{"compound": "scandium vanadate (ScVO4)", "space_group": "P2/c, No. 13", "method": "r²SCAN", "shear modulus [GPa]": 44.3, "Young's modulus [GPa]": 122, "Poisson ratio": 0.37, "density [g/cm³]": 4.34, "hydrostatic bulk modulus [GPa]": 142, "universal anisotropy index": 13, "observed": "ScVO4 (I41/amd): density 3600 kg/m³; ScVO4 (zircon, I41/amd): bulk modulus 178 GPa (300 K, high-pressure powder XRD)"}
{"compound": "Ca3ZnGe5O14", "space_group": "P321, No. 150", "system": "at 300 K", "method": "r²SCAN", "frequency below which heat is carried (50%) [cm-1]": 69, "frequency below which heat is carried (90%) [cm-1]": 313}
{"compound": "Fe2Co", "space_group": "I4/mmm, No. 139", "system": "at 16 GPa", "method": "GGA-PBEsol", "lowest optical phonon at the zone centre (negative if imaginary) [cm⁻¹]": 274.0}
{"compound": "Mn3RuN", "space_group": "Pmmm, No. 47", "method": "r²SCAN", "mean Bader basin volume (Mn) [Å³]": 10.5, "mean Bader basin volume (Ru) [Å³]": 18.2, "mean Bader basin volume (N) [Å³]": 9.4}
{"compound": "double perovskite Cs2NaScCl6", "space_group": "Fm-3m", "method": "r²SCAN", "r2SCAN gap without the coupling [eV]": 4.41}
{"compound": "C12H11BrN2O", "space_group": "P-1, No. 2", "method": "HSE06", "calculated band gap [eV]": 2.92}
{"compound": "KMnPuTe3", "space_group": "P2_1/m, No. 11", "method": "r²SCAN+rVV10", "calculated band gap [eV]": 0.64}
{"compound": "MgPd6Si4", "space_group": "P-6m2, No. 187", "method": "r²SCAN", "resistivity times mean free path along worst axis [×10⁻¹⁶ Ω m²]": 19.9}
{"compound": "ZrNb4Al2C3", "space_group": "R-3m", "method": "r²SCAN", "bulk modulus [GPa]": 190}
{"compound": "SrCu2Zn2", "space_group": "C2/c", "method": "r²SCAN", "absorption of a small sphere in water (400 to 700 nm) [μm²/μm³]": 28, "absorption of a small sphere in water (700 to 1350 nm) [μm²/μm³]": 3.5}
{"compound": "TiTaPdPt", "space_group": "P4mm, No. 99", "method": "r²SCAN", "plasma frequency [eV]": 4.30, "rms Fermi velocity [×10⁵ m/s]": 4.73, "resistivity times mean free path [×10⁻¹⁶ Ω m²]": 13.5, "lowest plasma frequency [eV]": 3.38, "highest plasma frequency [eV]": 4.69, "resistivity times mean free path along best axis [×10⁻¹⁶ Ω m²]": 11.6}
{"compound": "junction between K0.5Na0.5NbO3 and BaTiO3, coherently strained to (001)-oriented K0.5Na0.5NbO3", "method": "a dielectric-dependent hybrid + spin-orbit coupling", "hole barrier from the first layer into the second [eV]": -0.288, "calculated first layer's gap [eV]": 3.067, "calculated second layer's gap [eV]": 3.198}
{"compound": "P6_3/mcm Zr5Si3(10-10)/F-43m ZnS(110) stack", "method": "r²SCAN+rVV10", "shortest distance across [Å]": 2.56, "interface dipole [eV]": -0.35}
{"compound": "Al5GaP5As", "space_group": "Pmm2, No. 25", "method": "HSE12s", "mean electron effective mass [m_e]": 0.31}
{"compound": "CuMoF6", "space_group": "I4/mmm, No. 139", "method": "r²SCAN+U", "mean Bader basin volume (Cu) [Å³]": 8.6, "mean Bader basin volume (Mo) [Å³]": 10.6, "mean Bader basin volume (F) [Å³]": 15.5}
{"compound": "paraelectric lithium niobate", "method": "r²SCAN", "bulk modulus [GPa]": 159, "observed": "LiNbO3 (trigonal, R3c): bulk modulus 114.9 GPa (single crystal, 293 K, Hill average of single-crystal constants, adiabatic, resonance)"}